Calculated properties

Q: What does r2SCAN+rVV10 give for ML hafnium disulfide/titanium nitride (110)?
A: The unrelaxed work of separation W_sep is 1.59 J m⁻², the equilibrium interlayer distance d_eq is 2.39 Å, the work function Φ of the contact is 3.05 eV and the ΔE_vac on adding the sheet is 1.94 eV.

Task: estimate the r2SCAN result for Ir5CuGa4 in P4/mmm.
Answer: C11 362 GPa, C12 193 GPa, C13 188 GPa, C33 365 GPa, C44 91.9 GPa and C66 105 GPa

Q: What does r2SCAN+rVV10 give for BeBrCl in Ima2?
A: The density of states effective mass for electrons is 0.62 m_e, the effective density of states in the conduction band at 300 K is 1.2e+19 cm^-3, the gap to the next-higher conduction band is 0.09 eV, the hole eff. mass is 5.0 m_e, the density of states effective mass of holes is 7.7 m_e and the N_V (300 K) is 5.3e+20 cm^-3.

Q: What does r2SCAN give for ordered In0.75Ga0.25Sb in I-42m (uniaxial strain ∥ [110]: +1%)?
A: The volume is 33.7 A^3/atom.

Q: What does r2SCAN give for Rh5Ge2As in Pbam?
A: The reflectance at 450 nm is 49 %, the reflectance at 550 nm is 52 %, the reflectance at 633 nm is 53 % and the reflectance at 650 nm is 53 %.

Q: What does r2SCAN give for NaBi5Nb4O18 in Cm?
A: The total magnetic moment per atom is 0.00 μB/atom.

Q: What does Ziman's formula (on r2SCAN's electron-phonon coupling, with PBEsol's spin-orbit correction) give for YbZrSb in P4/nmm (spin-orbit: if heavy)?
A: The r2SCAN phonon-limited temperature coefficient of resistivity α at 300 K with any correction for spin-orbit coupling is 0.358 % per K.

Task: estimate the r2SCAN result for La4Zn3Al in R-3m.
Answer: DOS at the Fermi level 1.06 per eV per atom

Experimentally, Nd2Sn2O7 (Fd-3m) has a highest zone-centre phonon of 720 cm⁻¹ (Raman).
Task: estimate the r2SCANh result for neodymium tin oxide in Fd-3m (remark: without LO-TO splitting).
Answer: highest optical phonon frequency at Γ 725 cm^-1

Task: estimate the r2SCAN result for Ni2Pd2Zn3 in R-3m.
Answer: Ni-3d N(E_F) per eV per Ni atom 0.95, Pd-4d N(E_F) per eV per Pd atom 0.18 and Zn-3d N(E_F) per eV per Zn atom 0.010

Q: What does r2SCAN+rVV10 give for RbZnNpS3 in Cmcm?
A: The m_h* (∥ c) is 1.5 m_e and the m_h* along a is 8.0 m_e.

Task: estimate the PBEsol result for a film, in (10-10) orientation, of TaW6 (slab thickness ca. 10 Å, Miller indices {541} in the underlying cubic lattice, Re substitution at the outermost W positions).
Answer: mean density of states in a window of roughly ±0.2 eV centred on E_F 0.657 states/eV per atom